zinc blende cadmium monosulfide in F-43m, no. 216, at 6 GPa | PBE | mean atomic volume: 23.9 Å³ per atom; vs measured: CdS (F-43m) at ambient pressure: volume 24.81 Å³/atom (diffraction)
intermetallic LaHgBi₂ in P4/nmm, no. 129 | r2SCAN | mean atomic volume: 29.9 Å³ per atom
beryllium difluoride (BeF₂) in I-4, no. 82, spin polarization neglected | r2SCAN+rVV10 | mean atomic volume: 18.2 Å³ per atom; vs measured: BeF2 (P6222): volume 12.43 Å³/atom (diffraction)
ZrAu2 in I4/mmm | r2SCAN | mean atomic volume: 18.8 Å³ per atom
neodymium orthoarsenate (NdAsO₄) in P6₂22, no. 180 | r2SCAN | mean atomic volume: 16.9 Å³ per atom
LiRuSi (lithium ruthenium silicide) in P4/nmm, no. 129 | r2SCAN | mean atomic volume: 17.0 Å³ per atom
AuAg₂Sb (gold silver antimonide) in P-3m1, no. 164 | r2SCAN | mean atomic volume: 20.0 Å³ per atom
ordered Zr₀.₇₅Ti₀.₂₅C in Pm-3m, no. 221 | PBE | mean atomic volume: 12.4 Å³ per atom
MgKH₂F in P4/mmm, no. 123 | r2SCAN+rVV10 | mean atomic volume: 12.5 Å³ per atom
TlSrHfF₇ (thallium strontium hafnium fluoride) in Cmcm, no. 63 | r2SCAN | mean atomic volume: 17.8 Å³ per atom
Rb2MgGeBr6 in Pc | r2SCAN+rVV10 | mean atomic volume: 31.2 Å³ per atom
AlB2-type hafnium diboride, at 2.5 GPa | PBEsol | mean atomic volume: 9.6 Å³ per atom; vs measured: HfB2 (P6/mmm) at ambient pressure: volume 9.90 Å³/atom (diffraction)
ordered Ge₀.₂₅Si₀.₇₅ in P3m1, no. 156, -1% equibiaxial strain in (0001) | PBEsol | mean atomic volume: 20.2 Å³ per atom
NaSr2SbS4 in Cm | r2SCAN+rVV10 | mean atomic volume: 26.3 Å³ per atom
Hf₂Tl₂S (hafnium thallium sulfide) in P-3m1, no. 164 | r2SCAN | mean atomic volume: 21.8 Å³ per atom
trinickel carbide (Ni₃C) in P6₃22, no. 182 | PBE | mean atomic volume: 9.9 Å³ per atom
AuPS₄ in I-4, no. 82 | PBE | mean atomic volume: 24.0 Å³ per atom; vs measured: AuPS4 (P-1): volume 26.50 Å³/atom (diffraction)
B2 ScAg in Pm-3m, +3% uniaxial strain along [001] | PET-OMAD-S (machine-learned potential) | mean atomic volume: 19.4 Å³ per atom; vs measured: unstrained ScAg (Pm-3m): volume 19.86 Å³/atom (diffraction)
BSF in Amm2, no. 38 | rev-vdW-DF2 | mean atomic volume: 17.4 Å³ per atom
fluorite-type nickel disilicide | PET-OMAD-S (machine-learned potential) | mean atomic volume: 13.1 Å³ per atom; vs measured: volume 13.17 Å³/atom (diffraction)
ordered Mg₀.₅Zn₀.₅O in P-4m2, no. 115, -0.8% equibiaxial strain in (100) | PBEsol | mean atomic volume: 11.7 Å³ per atom
magnesium gallium sulfide (MgGa₂S₄) in P-3m1, no. 164 | HSE06+D3 | mean atomic volume: 20.0 Å³ per atom; vs measured: MgGa2S4 (C2/c): volume 20.81 Å³/atom (diffraction)
LuBi2O4I in P4/mmm | r2SCAN+rVV10 | mean atomic volume: 17.9 Å³ per atom; vs measured: volume 17.89 Å³/atom (diffraction)
intermetallic LaZn₃ in Pm-3m, no. 221 | PBEsol | mean atomic volume: 21.0 Å³ per atom
CsCl-type AgY | PET-OMAD-S (machine-learned potential) | mean atomic volume: 23.0 Å³ per atom; vs measured: volume 23.52 Å³/atom (diffraction)
C15 Rh₂Y | PET-OMAD-S (machine-learned potential) | mean atomic volume: 17.1 Å³ per atom; vs measured: volume 17.56 Å³/atom (diffraction)
In₂GaSb₃ (indium gallium antimonide) in I-4m2, no. 119 | PBE | mean atomic volume: 34.4 Å³ per atom
B1 lead monoselenide, -1.6% equibiaxial strain in (001) | LDA | mean atomic volume: 26.2 Å³ per atom; vs measured: unstrained PbSe (Fm-3m): volume 28.67 Å³/atom (298 K, diffraction)
Pt2Si3 in P-3m1 | PBE | mean atomic volume: 16.3 Å³ per atom
YZr₂AlN (yttrium zirconium aluminum nitride) in Cmcm, no. 63 | r2SCAN | mean atomic volume: 18.8 Å³ per atom
CaRh₂P₂ (calcium rhodium phosphide) in I4/mmm, no. 139 | PET-OMAD-S (machine-learned potential) | mean atomic volume: 15.3 Å³ per atom
PdSiO₂F₂ in Cmcm, no. 63 | r2SCAN+rVV10 | mean atomic volume: 13.7 Å³ per atom